r2SCAN+rVV10, harmonic predicts that CsCdScSe3 (Cmcm) has an ω_upper/ω_lower of the lowest phonon gap (r2SCAN, 1 if none) of 1, a zero-point vibrational energy (ZPVE) from the r2SCAN meta-GGA of 22.9 meV atom⁻¹ and a r2SCAN phonon entropy Sph(298 K) of 253.8 J/(mol K). r2SCAN, harmonic gives orthorhombic perovskite ScYO3 an ω_upper/ω_lower of the lowest phonon gap (r2SCAN, 1 if none) of 1.05, a zero-point vibrational energy (ZPVE) from the r2SCAN meta-GGA of 63.2 meV atom⁻¹ and a r2SCAN phonon entropy Sph(298 K) of 95.5 J/(mol K). r2SCAN, harmonic predicts that HfLiKTe3 (Cmcm) has an ω_upper/ω_lower of the lowest phonon gap (r2SCAN, 1 if none) of 2.19, a zero-point vibrational energy (ZPVE) from the r2SCAN meta-GGA of 25.7 meV atom⁻¹ and a r2SCAN phonon entropy Sph(298 K) of 250.8 J/(mol K). r2SCAN, harmonic predicts that Cs2Mg2(SO4)3 (P213) has an ω_upper/ω_lower of the lowest phonon gap (r2SCAN, 1 if none) of 1.17, a zero-point vibrational energy (ZPVE) from the r2SCAN meta-GGA of 87.4 meV atom⁻¹ and a r2SCAN phonon entropy Sph(298 K) of 372 J/(mol K). r2SCAN, harmonic predicts that SnIn2La (P4/mmm) has an ω_upper/ω_lower of the lowest phonon gap (r2SCAN, 1 if none) of 1, a zero-point vibrational energy (ZPVE) from the r2SCAN meta-GGA of 16.5 meV atom⁻¹ and a r2SCAN phonon entropy Sph(298 K) of 191.6 J/(mol K). r2SCAN, harmonic predicts that BiPd (P6_3/mmc) has an ω_upper/ω_lower of the lowest phonon gap (r2SCAN, 1 if none) of 1, a zero-point vibrational energy (ZPVE) from the r2SCAN meta-GGA of 17.3 meV atom⁻¹ and a r2SCAN phonon entropy Sph(298 K) of 94.8 J/(mol K). r2SCAN+D4, harmonic predicts that TeCl3F3 (R3) (element: Cl) has an ω_upper/ω_lower of the lowest phonon gap (r2SCAN, 1 if none) of 2.11, a zero-point vibrational energy (ZPVE) from the r2SCAN meta-GGA of 46.0 meV atom⁻¹, a r2SCAN phonon entropy Sph(298 K) of 234.5 J/(mol K), a lattice specific heat at 298 K in the harmonic approximation (r2SCAN) of 149.1 J/(mol K) and a mean vibration frequency of chlorine atoms with the r²SCAN meta-GGA of 179 cm⁻¹. r2SCAN, harmonic gives Na2KB3O6 (C2/c) an ω_upper/ω_lower of the lowest phonon gap (r2SCAN, 1 if none) of 1.25, a zero-point vibrational energy (ZPVE) from the r2SCAN meta-GGA of 96.2 meV atom⁻¹ and a r2SCAN phonon entropy Sph(298 K) of 235 J/(mol K). r2SCAN+rVV10, harmonic gives TiTeS (P-3m1) an ω_upper/ω_lower of the lowest phonon gap (r2SCAN, 1 if none) of 1, a zero-point vibrational energy (ZPVE) from the r2SCAN meta-GGA of 32.8 meV atom⁻¹, a r2SCAN phonon entropy Sph(298 K) of 98.4 J/(mol K) and a lattice specific heat at 298 K in the harmonic approximation (r2SCAN) of 69.9 J/(mol K). As measured, AlN (hexagonal, P63mc) has a standard entropy of 20 J/(mol K) (298.15 K). As measured, AlN (wurtzite, P63mc) has a heat capacity of 30.1 J/(mol K) (298 K). r2SCAN, harmonic predicts that AlN (Fm-3m) has an ω_upper/ω_lower of the lowest phonon gap (r2SCAN, 1 if none) of 1, a zero-point vibrational energy (ZPVE) from the r2SCAN meta-GGA of 93.0 meV atom⁻¹, a r2SCAN phonon entropy Sph(298 K) of 20.0 J/(mol K) and a lattice specific heat at 298 K in the harmonic approximation (r2SCAN) of 31.4 J/(mol K). Experimentally, TiO2 (Pbcn) has a standard entropy of 46.5 J/(mol K) (polycrystal, 298.15 K, relaxation calorimetry). r2SCAN, harmonic predicts that TiO2-II (Pbcn) has an ω_upper/ω_lower of the lowest phonon gap (r2SCAN, 1 if none) of 1.01, a zero-point vibrational energy (ZPVE) from the r2SCAN meta-GGA of 73.0 meV atom⁻¹ and a r2SCAN phonon entropy Sph(298 K) of 47.1 J/(mol K). r2SCAN+rVV10, harmonic predicts that Pd3W4Se4S10 (C2) has an ω_upper/ω_lower of the lowest phonon gap (r2SCAN, 1 if none) of 1.14, a zero-point vibrational energy (ZPVE) from the r2SCAN meta-GGA of 45.4 meV atom⁻¹ and a r2SCAN phonon entropy Sph(298 K) of 550 J/(mol K). r2SCAN, harmonic predicts that MoLiO2 (P-1) has an ω_upper/ω_lower of the lowest phonon gap (r2SCAN, 1 if none) of 1, a zero-point vibrational energy (ZPVE) from the r2SCAN meta-GGA of 73.3 meV atom⁻¹ and a r2SCAN phonon entropy Sph(298 K) of 58.4 J/(mol K). r2SCAN, harmonic gives Au11Pd4K3 (P6/mmm) (at: L) an ω_upper/ω_lower of the lowest phonon gap (r2SCAN, 1 if none) of 1, a zero-point vibrational energy (ZPVE) from the r2SCAN meta-GGA of 19.1 meV atom⁻¹, a r2SCAN phonon entropy Sph(298 K) of 821 J/(mol K) and a DFT-r2SCAN frequency ω_min of the softest mode at the high-symmetry point L (imaginary values written as negative) of 15 cm⁻¹. r2SCAN, harmonic predicts that ScRuSb (Pnma) (element: Sb) has an ω_upper/ω_lower of the lowest phonon gap (r2SCAN, 1 if none) of 1, a zero-point vibrational energy (ZPVE) from the r2SCAN meta-GGA of 31.8 meV atom⁻¹, a r2SCAN phonon entropy Sph(298 K) of 97.2 J/(mol K), a mean vibration frequency of antimony atoms with the r²SCAN meta-GGA of 159 cm⁻¹, a r²SCAN average force constant of antimony of 214 N/m and a r2SCAN rms vibrational amplitude of Sb per Cartesian direction at 0 K of 0.0332 Å. Measurements on EuCl2 (Pnma) find a heat capacity of 75.21 J/(mol K) (298 K, adiabatic calorimetry). harmonic phonons (r2SCAN+rVV10, with PBE+U's Born charges) predicts that fluorite-type EuCl2 has an ω_upper/ω_lower of the lowest phonon gap (r2SCAN, 1 if none) of 1, a zero-point vibrational energy (ZPVE) from the r2SCAN meta-GGA of 24.6 meV atom⁻¹, a r2SCAN phonon entropy Sph(298 K) of 118.5 J/(mol K) and a lattice specific heat at 298 K in the harmonic approximation (r2SCAN) of 72.0 J/(mol K). r2SCAN, harmonic gives Ga5Sm3SiO14 (P3) (element: Sm) an ω_upper/ω_lower of the lowest phonon gap (r2SCAN, 1 if none) of 1.05, a zero-point vibrational energy (ZPVE) from the r2SCAN meta-GGA of 69.9 meV atom⁻¹, a r2SCAN phonon entropy Sph(298 K) of 462 J/(mol K), a mean vibration frequency of samarium atoms with the r²SCAN meta-GGA of 132 cm⁻¹, a r²SCAN average force constant of samarium of 208 N/m and a r2SCAN rms vibrational amplitude of Sm per Cartesian direction at 0 K of 0.0329 Å. r2SCAN, harmonic gives TcScCaH6 (F-43m) an ω_upper/ω_lower of the lowest phonon gap (r2SCAN, 1 if none) of 1.27, a zero-point vibrational energy (ZPVE) from the r2SCAN meta-GGA of 137.2 meV atom⁻¹, a r2SCAN phonon entropy Sph(298 K) of 117.0 J/(mol K) and a lattice specific heat at 298 K in the harmonic approximation (r2SCAN) of 117.0 J/(mol K). r2SCAN, harmonic gives PdMg (P4/mmm) an ω_upper/ω_lower of the lowest phonon gap (r2SCAN, 1 if none) of 1.5, a zero-point vibrational energy (ZPVE) from the r2SCAN meta-GGA of 34.1 meV atom⁻¹ and a r2SCAN phonon entropy Sph(298 K) of 64.2 J/(mol K). r2SCAN, harmonic gives Li3H2F (Cmc2_1) an ω_upper/ω_lower of the lowest phonon gap (r2SCAN, 1 if none) of 1.24, a zero-point vibrational energy (ZPVE) from the r2SCAN meta-GGA of 100.5 meV atom⁻¹ and a r2SCAN phonon entropy Sph(298 K) of 77.4 J/(mol K). r2SCAN+rVV10, harmonic predicts that ThOF2 (I4_1/amd) has an ω_upper/ω_lower of the lowest phonon gap (r2SCAN, 1 if none) of 1, a zero-point vibrational energy (ZPVE) from the r2SCAN meta-GGA of 50.7 meV atom⁻¹ and a r2SCAN phonon entropy Sph(298 K) of 98.8 J/(mol K). harmonic phonons (r2SCAN, with PBEsol+U's Born charges) gives MoNiLi3O5 (P-1) an ω_upper/ω_lower of the lowest phonon gap (r2SCAN, 1 if none) of 1, a zero-point vibrational energy (ZPVE) from the r2SCAN meta-GGA of 68.5 meV atom⁻¹, a r2SCAN phonon entropy Sph(298 K) of 165 J/(mol K) and a lattice specific heat at 298 K in the harmonic approximation (r2SCAN) of 190 J/(mol K). r2SCAN, harmonic predicts that Li3MoO4 (P-1) has an ω_upper/ω_lower of the lowest phonon gap (r2SCAN, 1 if none) of 1, a zero-point vibrational energy (ZPVE) from the r2SCAN meta-GGA of 72.8 meV atom⁻¹ and a r2SCAN phonon entropy Sph(298 K) of 124.0 J/(mol K). r2SCAN, harmonic gives BeClF (P212121) an ω_upper/ω_lower of the lowest phonon gap (r2SCAN, 1 if none) of 1.07, a zero-point vibrational energy (ZPVE) from the r2SCAN meta-GGA of 69.7 meV atom⁻¹, a r2SCAN phonon entropy Sph(298 K) of 64.5 J/(mol K) and a lattice specific heat at 298 K in the harmonic approximation (r2SCAN) of 55.5 J/(mol K). r2SCAN, harmonic gives CuPd2Mg (Fm-3m) (element: Cu) an ω_upper/ω_lower of the lowest phonon gap (r2SCAN, 1 if none) of 1.12, a zero-point vibrational energy (ZPVE) from the r2SCAN meta-GGA of 31.5 meV atom⁻¹, a r2SCAN phonon entropy Sph(298 K) of 134.8 J/(mol K), a mean vibration frequency of copper atoms with the r²SCAN meta-GGA of 161 cm⁻¹, a r²SCAN average force constant of copper of 103 N/m and a r2SCAN rms vibrational amplitude of Cu per Cartesian direction at 0 K of 0.0434 Å. r2SCAN+rVV10, harmonic gives Bi5Y3Se12 (R3m) an ω_upper/ω_lower of the lowest phonon gap (r2SCAN, 1 if none) of 1, a zero-point vibrational energy (ZPVE) from the r2SCAN meta-GGA of 21.7 meV atom⁻¹, a r2SCAN phonon entropy Sph(298 K) of 850 J/(mol K) and a lattice specific heat at 298 K in the harmonic approximation (r2SCAN) of 484 J/(mol K). r2SCAN, harmonic gives PtCa4O6 (R-3c) (element: Ca) an ω_upper/ω_lower of the lowest phonon gap (r2SCAN, 1 if none) of 1.07, a zero-point vibrational energy (ZPVE) from the r2SCAN meta-GGA of 58.7 meV atom⁻¹, a r2SCAN phonon entropy Sph(298 K) of 227 J/(mol K), a mean vibration frequency of calcium atoms with the r²SCAN meta-GGA of 220 cm⁻¹, a r²SCAN average force constant of calcium of 131 N/m and a r2SCAN rms vibrational amplitude of Ca per Cartesian direction at 0 K of 0.0472 Å. r2SCAN+rVV10, harmonic predicts that IrLiS2 (P-3m1) (element: Li) has an ω_upper/ω_lower of the lowest phonon gap (r2SCAN, 1 if none) of 1, a zero-point vibrational energy (ZPVE) from the r2SCAN meta-GGA of 47.3 meV atom⁻¹, a r2SCAN phonon entropy Sph(298 K) of 96.0 J/(mol K), a mean vibration frequency of lithium atoms with the r²SCAN meta-GGA of 256 cm⁻¹, a r²SCAN average force constant of lithium of 29 N/m and a r2SCAN rms vibrational amplitude of Li per Cartesian direction at 0 K of 0.1014 Å. r2SCAN, harmonic predicts that GaLiRb2F6 (Fm-3m) has an ω_upper/ω_lower of the lowest phonon gap (r2SCAN, 1 if none) of 1.05, a zero-point vibrational energy (ZPVE) from the r2SCAN meta-GGA of 43.6 meV atom⁻¹, a r2SCAN phonon entropy Sph(298 K) of 276 J/(mol K) and a lattice specific heat at 298 K in the harmonic approximation (r2SCAN) of 220 J/(mol K). r2SCAN, harmonic gives Ta4CaO11 (P6_322) (at: M) an ω_upper/ω_lower of the lowest phonon gap (r2SCAN, 1 if none) of 1.03, a zero-point vibrational energy (ZPVE) from the r2SCAN meta-GGA of 69.5 meV atom⁻¹, a r2SCAN phonon entropy Sph(298 K) of 310 J/(mol K) and a lowest phonon frequency at the M point (r2SCAN, negative if imaginary) of 49 cm⁻¹. r2SCAN+rVV10, harmonic gives AuKO2 (Cmcm) an ω_upper/ω_lower of the lowest phonon gap (r2SCAN, 1 if none) of 1.59, a zero-point vibrational energy (ZPVE) from the r2SCAN meta-GGA of 54.4 meV atom⁻¹ and a r2SCAN phonon entropy Sph(298 K) of 107.6 J/(mol K). r2SCAN, harmonic gives HfCu2Si2 (I4/mmm) an ω_upper/ω_lower of the lowest phonon gap (r2SCAN, 1 if none) of 1.47, a zero-point vibrational energy (ZPVE) from the r2SCAN meta-GGA of 42.3 meV atom⁻¹ and a r2SCAN phonon entropy Sph(298 K) of 142.0 J/(mol K).